When monoclinic Cr2Li9F15 in C2/m is calculated with r²SCAN+U, the formation energy from the elements is -3.1 eV/atom.

When cubic BeOs2Cr in Fm-3m is calculated with DFT (r2SCAN) (remark: the magnetic order is undecided), the net spin moment is 0.1 μB/atom.

When tetragonal InSc2N3 in I4/mmm (+1.5% (001) biaxial strain, out-of-plane dimension fixed) is calculated with r²SCAN+rVV10, the total energy per atom referenced to zero strain is 7.254 meV atom⁻¹ and the average in-plane normal stress (+ tensile, − compressive) is 6.725 GPa.

We ran DFT (PBE) on orthorhombic Cu3SiS4 in Pmn21 and found that its formation energy from the elements is -0.4 eV/atom.

When hawleyite (CdS) (ε_biax = +3% in the (001) plane) is calculated with Stillinger-Weber (force field), the total energy per atom referenced to zero strain is 15.65 meV atom⁻¹ and the average in-plane normal stress (+ tensile, − compressive) is 3.231 GPa.

We ran r²SCAN+rVV10 on Sr2CaICl5 in Pca21 and found that its formation energy from the elements is -2.7 eV/atom.

When wurtzite BP is calculated with DFT (PBEsol) (remark: without LO-TO splitting), the highest Γ-point phonon frequency is 807 cm-1. When BP (zinc blende, F-43m) is measured, the highest zone-centre phonon is 794 cm⁻¹ (300 K, Raman scattering).

When fergusonite TaYO4 in C2/c is calculated with hybrid DFT (HSE06), the calculated band-gap energy is 5.7 eV. When it is measured, the optical gap is 5.0 eV (single crystal, absorption edge from Tauc plots of polarized transmittance).

We ran a calculation of effective masses (r²SCAN on HSE06's structure, without spin-orbit coupling) on tetragonal CaNa2SbH in P4/mmm and found that its average hole effective mass (r2SCAN) is 0.41 m_0, its m*_DOS,e is 0.80 m_0, its m*e along the lightest axis is 0.44 m_0, its largest principal value of the conduction-band effective mass tensor is 0.48 m_0, its energy separation to the next conduction band at the CBM is 0.00 eV and its valence-band DOS effective mass is 1.07 m_0.

We ran hybrid DFT (HSE06) on cubic CuPbBS3 in P213 and found that its calculated smallest direct band-gap energy Eg,dir is 2.27 eV.

When tetragonal BiLaOS2 is calculated with r²SCAN+rVV10, the m*_DOS,e is 1.15 m_0, the m*e along the lightest axis is 0.14 m_0, the largest principal value of the conduction-band effective mass tensor is 11.47 m_0, the energy separation to the next conduction band at the CBM is 0.12 eV, the valence-band DOS effective mass is 1.17 m_0 and the effective hole mass mh* along the direction of smallest mass is 0.16 m_0.

When hexagonal KRbSe in P-62m is calculated with r²SCAN, of the electrons alone, at long wavelengths, the optical birefringence is 0.021 and the index of refraction is 1.867.